Simulation summary

When NbI3Br (Cmc21) is calculated with r2SCAN+D4, the net magnetization is 0.00 μ_B/atom.
Experiment gives LuRu (Pm-3m) a volume of 18.45 Å³/atom (diffraction). We ran optB88-vdW on LuRu (Pm-3m) and found that its atomic volume is 18.3 Å^3/atom.
When lead bromide (P-3m1) is calculated with r²SCAN, the electron effective mass m* is 0.45 m₀.
When Li3Pb4 (P4/mmm) is calculated with r²SCAN, the crystal density is 8.43 g/cm3, the cohesive energy is 2.52 eV/atom and the density of states at the Fermi level is 0.44 per eV per atom.
When fluorite-type silica is calculated with r2SCAN+D4 (remark: doubtful: it includes the strain energy of another functional's geometry), the energy relative to the rutile phase is 1205 meV atom⁻¹.
We ran PBE on TiMoVC2 (R3m) and found that its E_form is -0.52 eV/atom.
When BaSeS (Cc) is calculated with G0W0 from r2SCAN (with r2SCAN's spin-orbit coupling added), the calculated minimum direct band gap (G0W0+SOC) is 2.80 eV and the calculated G0W0+SOC direct–fundamental gap difference is 0.05 eV.
We ran PBEsol on ZrSiC2 (R3m) and found that its crystal density is 4.531 g/cm3, its ⟨d_NN⟩ is 1.969 Å, its cell length a is 3.284 Å, its cell length c is 16.87 Å and its average of the 4 shortest interatomic distances from the Zr site is 2.142 Å.
We ran HSE06@PBE on lithium zinc phosphide (F-43m) (-1.5% axial strain in the [111] direction) and found that its calculated lowest direct band-gap energy E_dir is 2.576 eV.
When CsTlCr2Cl6 (Cc) is calculated with r2SCAN+U+rVV10, the signed distance to the hull of all other phases (positive above) is 7 meV atom⁻¹.
We ran EAM (force field) on B2 MgAu (Pm-3m) (-2.4% uniaxial strain along [001], other dimensions held) and found that its min. optical phonon freq. at Γ (imag. as negative) is 262.2 cm⁻¹.
When Y3ZrH12 (Imm2) is calculated with r²SCAN, the E_form is -0.64 eV/atom.
We ran HSE06 on Ba2ZrGeO6 (Fm-3m) and found that its atomic volume is 13.1 Å^3/atom.
We ran MACE-MPA-0 (machine-learned potential) on NbRhCo2 (P4/mmm) and found that its E_form is -0.26 eV/atom.
When FeOsSi2 (P4/mmm) is calculated with r²SCAN, the crystal density is 10.86 g/cm3, the signed distance to the hull of all other phases (positive above) is 122 meV atom⁻¹, the cohesive energy is 5.78 eV/atom and the density of states at the Fermi level is 0.18 per eV per atom.
We ran r2SCAN+U on lanthanum nickel manganite (P2_1/c) and found that its E_form is -2.84 eV/atom.
When CaEuH4 (P2_1/m) is calculated with PBE, the calculated bandgap is 0.29 eV.
When ZrFe6Si6 (Cmmm) (+1.5% uniaxial strain along [1-100]) is calculated with PBE (remark: doubtful), the longest Fe–neighbour distance in the first coordination sphere is 2.583 Å and the average strain perpendicular to the loading direction is -0.362 %.
We ran r²SCAN on the (001) surface of MoReB (Fmmm) and found that its surface energy γ is 3.17 J/m².
When Cu2ZnWO5 (P4/n) is calculated with r²SCAN, the calculated direct gap E_g^dir is 0.97 eV.
We ran r2SCAN+rVV10 on Ca2BiI (I4_1/amd) and found that its net magnetization is 0.00 μ_B/atom.
We ran r²SCAN on BaNi2P2 (I4/mmm) and found that its flat-surface absorptance averaged over the solar spectrum is 47 %, its −Re(ε)/Im(ε) at a wavelength of 532 nm is 0.00, its reflectance R at λ = 532 nm is 30 %, its visible light transmission (VLT) at 10 nm film thickness is 53 %, its polarization contrast in reflectance at 532 nm is 26 points and its ratio of the second-largest to the largest principal plasma energy is 1.
We ran HSE06@PBE on In2SeS (Cm) and found that its calculated bandgap is 1.11 eV.
As measured, RuAl (Pm-3m) has a volume of 13.39 Å³/atom (diffraction). When B2 RuAl (Pm-3m) is calculated with PET-OMAD-S (machine-learned potential), the atomic volume is 13.2 Å^3/atom.
When Ra2CuScO4 (P4/mmm) is calculated with HSE06, the calculated direct gap E_g^dir is 3.76 eV, the crystal density is 7.38 g/cm3 and the signed distance to the hull of all other phases (positive above) is -55 meV atom⁻¹.
When Lu(NO2)Cl2 (P-1) is calculated with HSE06, the calculated bandgap is 4.18 eV.
We ran PBE+D4 on CsRb3H4 (Pm-3m) and found that its v_t (polycrystal) is 1.759 km/s and its elastic-constant Debye temperature T_D is 190.2 K.
We ran HSE06 on NH4SnI5 (P-42m) and found that its calculated bandgap is 1.86 eV.
We ran LDA on Ti3HfCN3 (P4mm) and found that its electronic density of states near the Fermi level (within about 0.2 eV) is 0.353 states/eV per atom.
Experimentally, unstrained BN (F-43m) has a volume of 5.91 Å³/atom (diffraction). When boron nitride (F-43m) (-2% (001) biaxial strain) is calculated with BLYP, the atomic volume is 5.9 Å^3/atom.
When CsCuCd2Te3 (Ama2) is calculated with HSE06, the calculated bandgap is 0.95 eV.
We ran PBEsol on Cl substituting for O in Gd2O3 (Ia-3) (1 in 24) and found that its cell length a is 10.80 Å, its mean dopant–neighbour distance over the 4 closest atoms is 2.677 Å and its relative variation of the volume per atom is 2.218 %.